Simulation summary

Formula & Symmetry & Theory & Result & experiment \\
\hline
tetragonal ZnCoGe & P4/nmm & r²SCAN & mean atomic volume 13.7 Å3/atom & - \\
tetragonal CeLi$_8$C & P4/nmm & r²SCAN & crystallographic density D$_x$ 1.68 g/cm³; energy above the lowest-energy combination of other phases 29 meV/atom; atomization energy per atom 2.45 eV/atom; D(E$_F$) 0.43 per eV per atom & - \\
Ag3AsBr6 & R-3 & r²SCAN & mean atomic volume 27.2 Å3/atom & - \\
LaFeCoP2 & I-4m2 & r²SCAN & magnetic moment 0.00 Bohr magnetons per atom & - \\
C49 titanium disilicide & Cmcm & r²SCAN & ΔE$_f$ -0.55 eV/atom & TiSi2 (Fddd): formation enthalpy = -160 kJ/mol, or -0.554 eV/atom (mass spectrometry) \\
hexagonal PdHfAs & P-62m & r²SCAN & ΔE$_f$ -0.83 eV/atom & - \\
tetragonal BePt$_2$LaSi & I4mm & r²SCAN & mean atomic volume 17.5 Å3/atom & - \\
SmF3 & P-3c1 & r²SCAN & crystallographic density D$_x$ 7.04 g/cm³; energy above the lowest-energy combination of other phases 8 meV/atom & density = 6.93 g/cm³ (LaF3 type) \\